cubic FeV2O4: theory against experiment

### Volume
| source | value | notes |
|---|---|---|
| HSE06 hybrid DFT | 10.84 Å³/atom | calculated |
| PBE+U | 11.2 Å³/atom | calculated |
| DFT-LDA | 9.6 Å³/atom | calculated |
| r2SCAN0 | 10.77 Å³/atom | calculated |
| DFT (PBEsol) | 10.17 Å³/atom | calculated |
| AM05 | 10.19 Å³/atom | calculated |
| r2SCAN meta-GGA | 10.5 Å³/atom | calculated |
| DFT (PBE) | 10.62 Å³/atom | calculated |
| rVV10 | 10.76 Å³/atom | calculated |
| PBE0 | 10.84 Å³/atom | calculated |
| RPBE | 10.95 Å³/atom | calculated |
| revPBE | 10.86 Å³/atom | calculated |
| optB86b-vdW | 10.41 Å³/atom | calculated |
| r2SCANh | 10.5 Å³/atom | calculated |
| lab | 10.79 Å³/atom | diffraction |

### Net moment
| source | value | notes |
|---|---|---|
| optB86b-vdW | 0 μB/atom | calculated |
| PBE0 | 1.143 μB/atom | calculated |
| AM05 | 0.013 μB/atom | calculated |
| DFT (PBE) | 0 μB/atom | calculated |
| r2SCAN+U | 0 μB/atom | calculated |
| vdW-DF2 | 0 μB/atom | calculated |
| DFT (PBEsol) | 0.007 μB/atom | calculated |
| HSEsol | 1.143 μB/atom | calculated |
| DFT-LDA | 0.241 μB/atom | calculated |
| HSE06 hybrid DFT | 1.143 μB/atom | calculated |
| B3LYP | 1.143 μB/atom | calculated |
| rVV10 | 0 μB/atom | calculated |
| HSE06+D3 | 0 μB/atom | calculated |
| vdW-DF3-opt2 | 0.001 μB/atom | calculated |
| lab | 0.151 μB | saturation moment per atom, spinel, 4 K |
| lab | 0.279 μB | saturation moment per atom, spinel |

### Lattice constant a
| source | value | notes |
|---|---|---|
| BLYP | 8.506 Å | calculated |
| BEEF-vdW | 8.469 Å | calculated |
| DFT (PBE) | 8.41 Å | calculated |
| revPBE | 8.473 Å | calculated |
| DFT (PBEsol) | 8.288 Å | calculated |
| r2SCAN meta-GGA | 8.377 Å | calculated |
| vdW-DF3-opt2 | 8.344 Å | calculated |
| r2SCANh | 8.379 Å | calculated |
| AM05 | 8.294 Å | calculated |
| rev-vdW-DF2 | 8.358 Å | calculated |
| optB86b-vdW | 8.355 Å | calculated |
| vdW-DF2 | 8.573 Å | calculated |
| DFT-LDA | 8.132 Å | calculated |
| RPBE | 8.496 Å | calculated |
| lab | 8.453 Å | coulsonite |

### Density
| source | value | notes |
|---|---|---|
| HSE06+D3 | 5.01 g/cm³ | calculated |
| r2SCAN meta-GGA | 5.01 g/cm³ | calculated |
| r2SCAN+U | 4.83 g/cm³ | calculated |
| DFT (PBE) | 4.95 g/cm³ | calculated |
| r2SCAN+U+rVV10 | 4.87 g/cm³ | calculated |
| lab | 4.89 g/cm³ | spinel, X-ray density |
| lab | 4.86 g/cm³ | spinel, X-ray density |